| crystal | space group | case | functional | remark | result | experiment |
|---|---|---|---|---|---|---|
| ZnSe (zinc(II) selenide) | - | As replacing Se | r2SCAN with HSE06 band edges | further charges may be stable | number of unpaired spins in charge state 0 1; number of unpaired spins in charge state -1 0.00 | - |
| rhombohedral Sb2SeS2 | R-3m | - | r2SCAN | - | r2SCAN band gap before spin-orbit correction 0.67 eV | Sb2SeS2 (alloy, Pnma): band gap 1.42 eV (film, optical transmission) |